DFT results

According to r2SCAN meta-GGA, SnAsTe3 [P21/m] has a density of 5.94 g/cc, an energy above the convex hull of competing phases of 35 meV/atom, an E_coh of 2.66 eV per atom and a DOS at the Fermi level of 0.39 per eV per atom.

According to DD-RSH-CAM, Cl at the Se position in Mo2RuSe4 [P-1, triclinic] (2i site at (0.28, 0.79, 0.78)) has a (0/+) level relative to the valence band maximum of 0.87 eV and a (0/+) level's depth below the conduction band minimum of 0.03 eV.

At the r2SCAN meta-GGA level, Be4CdTe5 [I-4m2, tetragonal] shows an ordinary index of refraction no (E ⊥ c) of 2.651 and an index of refraction for c-polarized light of 2.694.

At the r2SCAN with HSE06 band edges level, a Se-on-S antisite defect in ordered ZnSe0.75S0.25 [P-43m, cubic] (defect formation energy minimized over growth conditions) shows a defect formation energy at mid-gap of -0.09 eV.

At the r2SCAN+U+rVV10 level, SnMoO2 [P2/c] (at 300 K) (remark: metallic, and in good metals electrons carry most of the heat; the lattice part leaves out scattering by electrons, so may be too high) shows a κph ∥ a of 5.6 W/(m K), a b-direction phonon thermal conductivity kph of 7.7 W/(m K) and a κL along c of 8.3 W/(m K).

At the r2SCAN meta-GGA level, Ga2Mo2Ti [P4/mbm, tetragonal] shows a bare conduction-electron plasma energy Ep of 2.14 eV, a minimum Drude plasma frequency over polarization directions of 1.96 eV, a lowest plasmon excitation energy of 19.50 eV, an absorptance averaged over the solar spectrum in the opaque limit of 47 %, a luminous transmittance T_lum for a 10 nm thin film of 21 % and a hyperbolic bandwidth of 0.00 eV.

According to r2SCAN+rVV10, chalcopyrite AgGaTe2 (211) has a surface formation energy of 0.5 J/m^2.

According to r2SCAN with HSE06 band edges, an O vacancy in t-O2Zr (remark: further charges may be stable) has a ZPL position for hole capture by a center of charge 0 of 4.43 eV, a mean phonon energy of the q → q + 1 hole-capture transition with q = 0 of 50 meV and a peak emission energy Eem for hole capture at charge 0 (if radiative) of 3.43 eV.

According to r2SCAN+rVV10, Na3Sr3AlAs4 [P63mc] has an Al 3p orbital occupancy per atom of 2.0, an As 4s orbital occupancy per atom of 1.7, an As 4s-band center vs. VBM (occupied states) of -9.68 eV, an As 4p orbital occupancy per atom of 4.7 and an As 4p-band center vs. VBM (occupied states) of -1.40 eV.

At the r2SCAN meta-GGA level, BaLaPd2In4 [Amm2] shows a bare conduction-electron plasma energy Ep of 3.35 eV, a minimum Drude plasma frequency over polarization directions of 3.15 eV, a lowest plasmon excitation energy of 11.60 eV, an absorptance averaged over the solar spectrum in the opaque limit of 42 %, a luminous transmittance T_lum for a 10 nm thin film of 23 % and a hyperbolic bandwidth of 0.00 eV.

At the r2SCAN meta-GGA level, AgAu8 [I4/mmm, tetragonal] (-0.5% [110] uniaxial strain) (remark: doubtful: the k-mesh, or the interpolation on it, may be too coarse) shows a strain-induced change in total energy of 0.185 meV/atom and a uniaxial stress (+ tensile, − compressive) of -0.706 GPa.

According to r2SCAN+rVV10 with HSE06 band edges, a S-on-Cd antisite defect in ordered CdTe0.2S0.8 [I-4m2, tetragonal] (reduced coordinates (0, 0, 0.19), position 4e) has a (0/+) level relative to the valence band maximum of 0.04 eV, a (0/+) level's depth below the conduction band minimum of 1.34 eV, a (2-/0) level relative to the valence band maximum of 1.26 eV and a (2-/0) level's depth below the conduction band minimum of 0.12 eV.

At the DFT (PBEsol) level, ordered NbSe1.5Te0.5 [P-6m2, hexagonal] shows a DOS near EF (about ±0.4 eV) of 0.803 states/eV per atom.

According to r2SCAN+rVV10, R-3m PdCoO2(0001) on Fm-3m Al(111) has a work of separation of 6.11 J/m^2, a shortest interatomic distance across the interface of 2.48 Å and a ΔΦ (film relative to the substrate) of 0.429 eV.

At the r2SCAN meta-GGA level, LaIr2SnP [P4/nmm] shows an ε′(633 nm) of 9.7 and an imaginary part of the dielectric function at 633 nm of 17.

At the r2SCAN meta-GGA level, ErHg3 [P63/mmc, hexagonal] shows a bulk modulus of 72 GPa.

At the r2SCAN meta-GGA level, Sc5ZnIn4 [P4/mmm] shows a Sc 3d orbital occupancy per atom of 2.0, a normalized first moment of the occupied Sc 3d projected density of states about EF of -1.58 eV, a Zn 3d orbital occupancy per atom of 9.9, a normalized first moment of the occupied Zn 3d projected density of states about EF of -7.49 eV, an In 5s orbital occupancy per atom of 1.2 and a normalized first moment of the occupied In 5s projected density of states about EF of -6.02 eV.

At the r2SCAN+U level, Co2K3O6Pa [C2/m, monoclinic] shows a magnetic moment on the cobalt atom of 2.64 μB.

At the r2SCAN meta-GGA level, Au4HfPd [C2/m, monoclinic] shows an ε′(633 nm) of 0.88 and an imaginary part of the dielectric function at 633 nm of 18.

According to an optimally tuned hybrid (PBE-based), F2O4Pb2S [C2/c, monoclinic] has a tuned short-range Hartree–Fock exchange fraction of 32.6 % and a ⟨r²⟩ − ⟨r⟩² of the Wannier function used for tuning of 1.94 Å².

At the r2SCAN+U level, CuO5OsTl [C2/c, monoclinic] shows a total DOS at the Fermi energy calculated with SOC of 0.13 per eV per atom.

At the r2SCAN+rVV10 level, K2MgTe4Th [P2/m, monoclinic] shows an absolute value of the nuclear quadrupole coupling constant of thorium of 732 MHz and a maximum thorium nuclear quadrupole resonance (NQR) frequency of 215 MHz.

According to HSE06+D3, Ba3GeS5 [Pnma, orthorhombic] has an a-axis lattice constant of 11.808 Å, a b of 9.463 Å and a lattice constant c of 8.486 Å. In experiments on Ba3GeS5 (Pnma), a = 12.053, b = 9.55, c = 8.598 Å (296 K, diffraction, on the paper's own axes).

At the r2SCAN+rVV10 level, C2H5BrN6PbS [P21/c, monoclinic] shows a hole density-of-states effective mass of 8.5 m_0, a valence-band effective DOS at 300 K of 6.2e+20 per cm³ and an energy separation ΔE to the next valence band of 0.00 eV.